The element tellurium (Te) has an electron affinity of 190 kJ/mol. What is the electron affinity of iodine (I)? It is 295 kJ/mol. Xenon (Xe) has no positive electron affinity: its atomic anion is unbound. The electron affinity of the cesium (Cs) atom is 46 kJ/mol. What is the electron affinity of barium (Ba)? It is 14 kJ/mol. What is the electron affinity of lanthanum (La)? It is 54 kJ/mol.